Formula, Space group, Case, measured, Theory, Result
NiCu3, Pm-3m, -, -, DFT-r2SCAN, heat capacity C_p at 300 K 96.8 J/(mol K); gravimetric heat capacity (T = 300 K) 0.389 J/(g K); electronic specific heat C_el 1.6 J/(mol K)
CoSi₂, #140, at 6 GPa, CoSi2 (Fm-3m) at ambient pressure: Sommerfeld coefficient = 3.69 mJ/(mol K²) (low-temperature specific heat), PBEsol+DMFT, electronic specific heat coefficient C_el/T 2.736 mJ/(mol K²)
Ta₂VWN₄, #156, biaxially strained by -2.4% in the (0001) plane, -, PBEsol+DMFT, electronic specific heat coefficient C_el/T 4.368 mJ/(mol K²)
In2TeS4, I4/m, -, -, r2SCAN+rVV10, heat capacity at 50 K and constant volume 56.0 J/(mol K); heat capacity at 100 K and constant volume 102.9 J/(mol K); heat capacity at 200 K and constant volume 147.0 J/(mol K); heat capacity at 298 K and constant volume 161.0 J/(mol K); heat capacity at 600 K and constant volume 170.8 J/(mol K); heat capacity at 1000 K and constant volume 173.6 J/(mol K)
Li₂RhGa, #216, -, -, PBEsol+DMFT, electronic specific heat coefficient C_el/T 3.136 mJ/(mol K²)
Nb2CoNi3, P63/mmc, -, -, DFT-r2SCAN, E_hull 88 meV/atom; E_coh per atom 5.40 eV per atom; density of states at the Fermi energy 1.29 per eV per atom; γ_band 18.30 mJ/(mol K²); mass density 9.11 g/cm3
ordered Sr₀.₅Ca₁.₅Pt, #26, -, -, DFT-r2SCAN, E_hull 11 meV/atom; E_coh per atom 4.02 eV per atom; density of states at the Fermi energy 0.32 per eV per atom; γ_band 2.28 mJ/(mol K²); mass density 6.10 g/cm3; heat of formation with spin-orbit effects included -0.752 eV per atom
ordered W₀.₅Mo₀.₅O₂, #65, uniaxial strain ε = -2.25% along [001], -, PBEsol+DMFT, electronic specific heat coefficient C_el/T 2.178 mJ/(mol K²)
Pd₄CuAl, #65, -, -, DFT-r2SCAN, E_hull 0.0 meV/atom; E_coh per atom 4.48 eV per atom; density of states at the Fermi energy 0.32 per eV per atom; γ_band 4.56 mJ/(mol K²); mass density 10.2 g/cm3
Pd₃MgIn₂, #164, -, -, PET-OMAD-S (machine-learned potential), mean coefficient of linear thermal expansion at T = 300 K 16.61 ppm/°C; mode-averaged Grüneisen parameter at T = 300 K 2.481; isobaric heat capacity at 300 K 149.10 J/(mol K); entropy at 298.15 K 238.02 J/(mol K)
wurtzite GaP, -, -, "GaP (F-43m): Grüneisen parameter = 0.76 (high-temperature value, thermal expansion), heat capacity = 44.2 J/(mol K) (300 K); GaP (cubic, F-43m): linear thermal expansion coefficient = 5.3 10⁻⁶/K, standard entropy = 51 J/(mol K)", DFT-r2SCAN, mean coefficient of linear thermal expansion at T = 300 K 4.566 ppm/°C; mode-averaged Grüneisen parameter at T = 300 K 0.676; isobaric heat capacity at 300 K 43.54 J/(mol K); entropy at 298.15 K 51.26 J/(mol K)
K₂Zn₃RhF₁₂, #12, -, -, DFT-r2SCAN, E_hull 71 meV/atom; E_coh per atom 3.68 eV per atom; density of states at the Fermi energy 0.22 per eV per atom; γ_band 9.4 mJ/(mol K²); mass density 3.53 g/cm3